* C28H10F8Se4 (P21/c), on the lattice of C28H10F8S4: HSE06+D3 calculated band-gap energy 2.0 eV
* Na3AgF7 (Cm, No. 8): DFT-HSE06 calculated band-gap energy 1.2 eV
* trititanium aluminide (Pm-3m, No. 221), on the lattice of Ti3In: WC calculated band-gap energy 0.0 eV [measured: unstrained Ti3Al (P63/mmc): band gap = 0 eV (metallic, no gap)]
* FrKI2 (R-3m, No. 166), -1.5% biaxial strain in the (0001) plane: r2SCAN+rVV10 calculated band-gap energy 4.1 eV
* Gd1.75La0.25Sn2O7 (Fd-3m), random alloy: DFT-HSE06 calculated band-gap energy 4.5 eV
* gamma′-NbCo3: HSEsol calculated band-gap energy 0.0 eV
* HgMnS2 (I-42d, No. 122): DFT-HSE06 calculated band-gap energy 2.0 eV
* TlBiS2 (R-3m): r2SCAN+rVV10 calculated band-gap energy 0.6 eV [measured: band gap = 0.4 eV]
* Ba3Ni3As4 (P-62m, No. 189): DFT-r2SCAN calculated band-gap energy 0.0 eV
* ErPtAs (P63/mmc, No. 194): DFT-HSE06 (remark: 4f levels left out) calculated band-gap energy 0.0 eV
* PdGeSe4 (P2/m, No. 10): DFT-HSE06 calculated band-gap energy 0.2 eV
* Ta2NiTeSe4 (Cmcm, No. 63): DFT-HSE06 calculated band-gap energy 0.0 eV
* SrSn3O4 (P-62c, No. 190): DFT-r2SCAN calculated band-gap energy 2.0 eV
* Mg2MnMoO6 (P1, No. 1): DFT-HSE06 calculated band-gap energy 1.2 eV
* Sc2Ag2AlIn (Pm, No. 6): HISS calculated band-gap energy 0.0 eV
* RbMg4Bi3 (P4/mmm, No. 123): DFT-HSE06 calculated band-gap energy 1.0 eV
* C20H18F2N2O4 (P-1, No. 2), at 0.5 GPa: r2SCAN+D3(BJ) calculated band-gap energy 1.4 eV
* lanthanum diarsenide (Cc, No. 9): DFT-HSE06 calculated band-gap energy 1.1 eV
* CsRbHCl (R3m, No. 160): DFT-HSE06 calculated band-gap energy 4.3 eV
* Hf3O5(O2) (P21/c, No. 14): r2SCAN+rVV10 calculated band-gap energy 4.5 eV
* In3Te2 (C2/m, No. 12): BEEF-vdW calculated band-gap energy 0.0 eV
* Cs2PrErSe4 (P2/m, No. 10): DFT-HSE06 (remark: 4f levels left out) calculated band-gap energy 2.5 eV
* C27H24FeN2 (P1): DFT-HSE06 calculated band-gap energy 3.5 eV
* SrZnSbBr (R-3m): DFT-HSE06 calculated band-gap energy 0.7 eV
* GaBP2 (P-4m2): DFT (LDA) calculated band-gap energy 0.2 eV
* LiCdInSe3 (P21, No. 4): DFT-HSE06 calculated band-gap energy 2.3 eV
* TiRhCo2 (I4/mmm, No. 139), at 4.5 GPa: HISS calculated band-gap energy 0.0 eV
* Cs6HCl2F3 (C2/m): DFT-HSE06 calculated band-gap energy 4.5 eV
* B5P2AsSb2 (C2, No. 5), (100)-oriented surface, 7.7 Å film: DFT-PBEsol calculated band-gap energy 0.3 eV
* bismuth platinate pyrochlore: GW (G0W0 from r2SCAN) calculated band-gap energy 1.9 eV
* SrNbNO2 (I4cm), -0.5% uniaxial strain along [110]: r2SCAN0 calculated band-gap energy 3.8 eV [measured: unstrained SrNbNO2 (alloy, I4/mcm): band gap = 1.9 eV (optical absorption edge)]
* magnesium thioaluminate (R-3m, No. 166): HSE06+D3(BJ) calculated band-gap energy 3.1 eV [measured: MgAl2S4 (Pnma): band gap = 4.14 eV (single crystal, 300 K, optical energy gap)]